First-principles data

formula; symmetry; system; functional; remark; result; observed
RhCrGaO6; P42nm; -; r²SCAN; -; "bulk modulus divided by modulus of rigidity 2.33; longitudinal sound velocity 7.82 km/s; shear wave velocity 4.08 km/s; average speed of sound 4.57 km/s; Debye temperature 633 K; κ_min 1.9 W/m-K"; -
wurtzstannite SnZnCu2S4; -; Al(Zn), at the chemical potential limit most favorable to the defect; r2SCAN with HSE06 band edges; further charges may be stable; formation energy E_f of the defect with charge +1 for a Fermi level at the top of the valence band -0.16 eV; -
Ga4YN5; I4/m; -; PBEsol; -; calculated lowest direct bandgap 1.470 eV; -
GaNiEr3S7; P63; -; r²SCAN; -; "principal EFG component V_zz at the Ni site 1.09 ×10²¹ V/m²; nickel electric field gradient (EFG) asymmetry parameter 0.00; Ni quadrupolar coupling magnitude 4.28 MHz; highest NQR transition frequency for Ni 2.14 MHz; principal EFG component V_zz at the Ga site -0.38 ×10²¹ V/m²; gallium electric field gradient (EFG) asymmetry parameter 0.00"; -
Rh3Ru2; C2/m; -; r²SCAN; -; ΔE_f 0.04 eV per atom; -
Mn2ScBC(001) surface; Cmcm; ScB termination above Mn; r²SCAN; -; electron work function 3.18 eV; -
RuLa2KO6; P21/c; -; r²SCAN; -; "convex hull distance ΔE_hull 30 meV atom⁻¹; atomisation energy per atom 5.76 eV per atom; theoretical density 5.75 g/cc"; -
RhCuZn2; I4/mmm; -; r²SCAN; -; "real relative permittivity (n² − k²) at 633 nm -7.8; ε_2 at 633 nm 14"; -
AgCoLa2; R-3m; -; r²SCAN; -; volume 27.0 Å³ per atom; -
Ca3Ni4In2; C2/m; -; r²SCAN; -; "elastic constant C11 84.1 GPa; elastic constant C12 43.5 GPa; elastic constant C13 40.0 GPa; elastic constant C22 123 GPa; elastic constant C23 73.8 GPa; elastic constant C33 103 GPa"; -
RbLuSe2(10-14)/Zn2PN3(100); -; -; r2SCAN+rVV10 with HSE06 band edges; -; "valence band discontinuity ΔE_v (positive if higher in RbLuSe2) 0.650 eV; conduction band discontinuity ΔE_c (positive if higher in RbLuSe2) -0.907 eV"; -
Mo2TaTi6; C2/m; -; r²SCAN; -; incompressibility 142 GPa; -
Al3Ni2Sc; P63/mmc; Au(Ni), 1 out of 16; r²SCAN; -; density of electronic states g(E) within roughly 0.4 eV on either side of the Fermi level 0.397 states/eV per atom; -
La6PtO12; R-3; -; r²SCAN; -; volume 16.1 Å³ per atom; -
NbO2(001) surface; C2/m; NbO3 termination above Nb; r²SCAN; -; electron work function 2.50 eV; -
CaNaClBr2; Cmcm; -; PET-MAD-S 1.6 (machine-learned potential); -; volume 27.9 Å³ per atom; -
Bi2Ag2Ac; P4/nmm; -; r2SCAN+rVV10; -; ΔE_f -0.39 eV per atom; -
MnZn4S5; P3m1; -; r2SCAN and HSE06; signs depend on the cell's orientation; "e15 -0.12 C/m2; e22 -0.02 C/m2; e31 -0.13 C/m2; e33 0.17 C/m2"; -
InBa2F7; P212121; -; r²SCAN; -; "theoretical density 5.40 g/cc; formation energy with respect to competing phases 7 meV atom⁻¹; atomisation energy per atom 4.95 eV per atom"; -
MgTa2P6O21; P21/c; -; r²SCAN; -; elastic constant C46 5.2 GPa; -
Ag5HfMg4; P4/mmm; -; r²SCAN; -; "theoretical density 7.442 g/cc; mean nearest-neighbor separation 2.865 Å; a 3.195 Å; c-axis lattice parameter 17.82 Å; average distance from the Hf site to its 12 nearest neighbors 3.040 Å"; -
PbI2; Pnnm; -; r2SCAN+rVV10; -; volume 43.7 Å³ per atom; PbI2 (R-3m): volume = 41.84 Å³/atom (diffraction)
V2Ta; Cmmm; -; PBEsol; -; volume 14.6 Å³ per atom; V2Ta (Fd-3m): volume = 15.29 Å³/atom (diffraction)
Ba2CdBi2; Cmc21; -; r2SCAN+rVV10; -; "elastic constant C44 12.0 GPa; elastic constant C55 22.1 GPa; elastic constant C66 27.1 GPa"; -
AsO2; Pnma; -; r2SCAN+D4; -; energy cost of exfoliation per unit area (ΔE_exf) 55.9 meV/Å²; -
K3TeI7; Cm; -; r2SCAN+rVV10; -; "principal EFG component V_zz at the Te site -16.3 ×10²¹ V/m²; tellurium electric field gradient (EFG) asymmetry parameter 0.07"; -
C3H15Cl3MnNO3P; P21; -; r2SCAN+rVV10; -; ΔE_f -0.76 eV per atom; -
NpLaBa2O6; P21/c; -; r²SCAN; -; magnetic moment per atom 0.00 Bohr magnetons per atom; -
Al9Mn3Y2; Cmcm; -; r²SCAN; -; density of states at the Fermi energy 0.32 per eV per atom; -
Al2Ca3O6; I4/mmm; La(Ca), 4e site (0, 0, 0.18); r2SCAN with HSE06 band edges; -; "zero-phonon line for hole capture in charge state 0 3.55 eV; lattice reorganization energy λ (h⁺ capture, initial q = 0) 1.41 eV; mean phonon energy ħω for hole capture at q = 0 71 meV; Huang–Rhys factor S (lower bound, hole capture, q = 0) 19.7; emission maximum assuming radiative hole capture by a center of charge 0 2.15 eV"; -
Li2Sn(OH)6; P21/c; -; r²SCAN; -; "band center of the strongest IR absorption 3420 cm⁻¹; integrated intensity of the strongest infrared absorption band 1800 km/mol; total IR intensity 10562 km/mol; maximum polar LO phonon wavenumber 3633 cm⁻¹"; -
Au; P63/mmc; -; r2SCAN+rVV10; -; "theoretical density 17.22 g/cc; formation energy with respect to competing phases 104 meV atom⁻¹; atomisation energy per atom 3.71 eV per atom; total DOS at the Fermi energy 0.28 per eV per atom"; Au (fcc, Fm-3m): density = 19.32 g/cm³ (273 K), cohesive energy = 3.81 eV per atom